| compound | space group | case | experiment | functional | result |
|---|---|---|---|---|---|
| trigonal ZrNiTeO₆ | P-31c | - | - | r2SCAN+U | effective hole mass parallel to the ab plane 7.1 m₀; hole effective mass along [001] 1.6 m₀ |
| orthorhombic Sr₆CoC₂N₇ | P2₁2₁2 | 300 K | - | r2SCAN | a-axis κph within one 100 nm crystallite 1.3 W m-1 K-1; intragrain lattice thermal conductivity along b for a grain size of 100 nm 0.80 W m-1 K-1 |
| monoclinic CuLa₈Si₂ | C2/m | - | - | r2SCAN | cell volume per atom 30 Å³ per atom |
| wurtzite LiF | P63mc | - | LiF (Fm-3m): exciton binding 1.6 eV (an estimate from experimental data aided by calculation), refractive index 1.38 (at 2000 nm, 298 K) | HSE06+BSE | lowest direct exciton binding energy 2.229 eV; first bright exciton energy EX 7.721 eV; refractive index at 589 nm including excitonic effects 1.408 |